DFT (PBEsol) predicts that hexagonal HfN [P6₃/mmc, #194] (in the unit cell of NbN) has a lowest Γ-point phonon frequency excluding acoustic modes (imaginary reported as negative) of 147.6 cm-1, a phonon-limited basal-plane resistivity at 300 K of 16.07 μΩ cm, a c-axis ρ_e-ph at 300 K of 6.405 μΩ cm, an electron-phonon coupling strength λ of 0.373 and a 300 K electron mean free path of 10.04 nm. Experimentally, unstrained HfN (Fm-3m) has a resistivity of 33 μΩ cm (295 K, handbook value). Experimentally, unstrained HfN (rock-salt, Fm-3m) has a resistivity of 33 μΩ cm (bulk, approximate).